Calculations on Ba4LuRe2O12 [R-3m, rhombohedral] with DFT-r2SCAN yield a vibrational entropy (50 K) of 49 J/(mol K), a vibrational entropy (100 K) of 158 J/(mol K), a vibrational entropy (200 K) of 344 J/(mol K), a vibrational entropy (298 K) of 486 J/(mol K), a vibrational entropy (600 K) of 783 J/(mol K) and a vibrational entropy (1000 K) of 1016 J/(mol K).
Calculations on ordered Al0.5Ga0.5N [Cm, monoclinic] with DFT-r2SCAN yield a mean linear thermal expansion coefficient at 300 K of 3.090 10⁻⁶/K, a mean Grüneisen parameter at 300 K of 0.769, a heat capacity at constant pressure at 300 K of 32.52 J/(mol K) and an entropy at 298.15 K of 25.84 J/(mol K).
With r2SCAN+rVV10, we obtain for Sc(IO3)3 [R-3] a vibrational entropy (50 K) of 31 J/(mol K), a vibrational entropy (100 K) of 88 J/(mol K), a vibrational entropy (200 K) of 200 J/(mol K), a vibrational entropy (298 K) of 290 J/(mol K), a vibrational entropy (600 K) of 482 J/(mol K) and a vibrational entropy (1000 K) of 640 J/(mol K).
As measured, RuAl2 (Fddd) has a heat capacity of 62.01 J/(mol K) (orthorhombic TiSi2 type, ceramic, 300 K, laser flash). Calculations on RuAl2 [Fddd] with DFT-r2SCAN yield a lowest optical phonon at the zone centre (negative if imaginary) of 133.9 cm⁻¹, a mean linear thermal expansion coefficient at 300 K of 7.650 10⁻⁶/K, a mean Grüneisen parameter at 300 K of 1.647, a heat capacity at constant pressure at 300 K of 64.68 J/(mol K) and an entropy at 298.15 K of 64.14 J/(mol K).
With DFT-r2SCAN, we obtain for LaPbH [Cmcm] an energy above hull of 0.0 meV/atom, a cohesive energy of 3.76 eV/atom, a states at Fermi level of 0.26 per eV per atom, an unenhanced Sommerfeld coefficient of 1.80 mJ/(mol K²), a density of 8.67 g/cm³ and a formation energy with spin-orbit coupling of -0.758 eV/atom.
When BaSi2O5 (Pnma) is measured, the heat capacity is 32.05 cal/(mol K) (298 K). With DFT-r2SCAN, we obtain for BaSi2O5 [Pnma] an isochoric heat capacity (50 K) of 28.8 J/(mol K), an isochoric heat capacity (100 K) of 60.8 J/(mol K), an isochoric heat capacity (200 K) of 104.8 J/(mol K), an isochoric heat capacity (298 K) of 132.0 J/(mol K), an isochoric heat capacity (600 K) of 172.8 J/(mol K) and an isochoric heat capacity (1000 K) of 188.8 J/(mol K).
Calculations on ZrTiAuIn [P4mm, tetragonal] with DFT-r2SCAN yield an energy above hull of 99 meV/atom, a cohesive energy of 4.46 eV/atom, a states at Fermi level of 0.75 per eV per atom, an unenhanced Sommerfeld coefficient of 7.08 mJ/(mol K²), a density of 9.66 g/cm³ and a formation energy with spin-orbit coupling of -0.433 eV/atom.
With DFT-r2SCAN, we obtain for Li2Ni3Ge2 [R-3m] an energy above hull of 0.0 meV/atom, a cohesive energy of 3.91 eV/atom, a states at Fermi level of 0.39 per eV per atom, an unenhanced Sommerfeld coefficient of 6.37 mJ/(mol K²) and a density of 6.27 g/cm³.
Calculations on Fe10AlB3 [Fm-3m, cubic] with DFT-r2SCAN yield an energy above hull of 90 meV/atom, a cohesive energy of 5.04 eV/atom, a states at Fermi level of 0.44 per eV per atom, an unenhanced Sommerfeld coefficient of 14.6 mJ/(mol K²) and a density of 6.82 g/cm³.
Calculations on HgSnS [P2_1/m, monoclinic] with r2SCAN+rVV10 yield a vibrational entropy (50 K) of 42.0 J/(mol K), a vibrational entropy (100 K) of 76.5 J/(mol K), a vibrational entropy (200 K) of 121.5 J/(mol K), a vibrational entropy (298 K) of 149.7 J/(mol K), a vibrational entropy (600 K) of 201.0 J/(mol K) and a vibrational entropy (1000 K) of 239.1 J/(mol K).
Calculations on BaRuSbO6 [P312, trigonal] with DFT-r2SCAN yield a vibrational entropy (50 K) of 18.9 J/(mol K), a vibrational entropy (100 K) of 55.8 J/(mol K), a vibrational entropy (200 K) of 126.0 J/(mol K), a vibrational entropy (298 K) of 187.2 J/(mol K), a vibrational entropy (600 K) of 321.3 J/(mol K) and a vibrational entropy (1000 K) of 430.2 J/(mol K).
With DFT-r2SCAN, we obtain for SrAgSn4 [P2_1/m, monoclinic] an energy above hull of 117 meV/atom, a cohesive energy of 3.14 eV/atom, a states at Fermi level of 0.40 per eV per atom, an unenhanced Sommerfeld coefficient of 5.64 mJ/(mol K²), a density of 6.78 g/cm³ and a formation energy with spin-orbit coupling of -0.191 eV/atom.
Calculations on AuSbO3 [C2/m] with DFT-r2SCAN yield a vibrational entropy (50 K) of 16.0 J/(mol K), a vibrational entropy (100 K) of 39.5 J/(mol K), a vibrational entropy (200 K) of 81.0 J/(mol K), a vibrational entropy (298 K) of 115.0 J/(mol K), a vibrational entropy (600 K) of 189.5 J/(mol K) and a vibrational entropy (1000 K) of 250.5 J/(mol K).
With DFT-r2SCAN, we obtain for erbium orthoborate (ErBO3) [C2/c, monoclinic] a vibrational entropy (50 K) of 4.5 J/(mol K), a vibrational entropy (100 K) of 18.0 J/(mol K), a vibrational entropy (200 K) of 47.5 J/(mol K), a vibrational entropy (298 K) of 75.0 J/(mol K), a vibrational entropy (600 K) of 140.5 J/(mol K) and a vibrational entropy (1000 K) of 198.0 J/(mol K).
With DFT-r2SCAN, we obtain for CaZn4Sn3 [P4/mmm, tetragonal] an energy above hull of 138 meV/atom, a cohesive energy of 2.33 eV/atom, a states at Fermi level of 0.30 per eV per atom, an unenhanced Sommerfeld coefficient of 5.76 mJ/(mol K²), a density of 5.96 g/cm³ and a formation energy with spin-orbit coupling of -0.114 eV/atom.
Calculations on ZrPt5Cu2 [I4/mmm, tetragonal] with DFT-r2SCAN yield an energy above hull of 20 meV/atom, a cohesive energy of 5.87 eV/atom, a states at Fermi level of 0.40 per eV per atom, an unenhanced Sommerfeld coefficient of 7.52 mJ/(mol K²), a density of 16.66 g/cm³ and a formation energy with spin-orbit coupling of -0.607 eV/atom.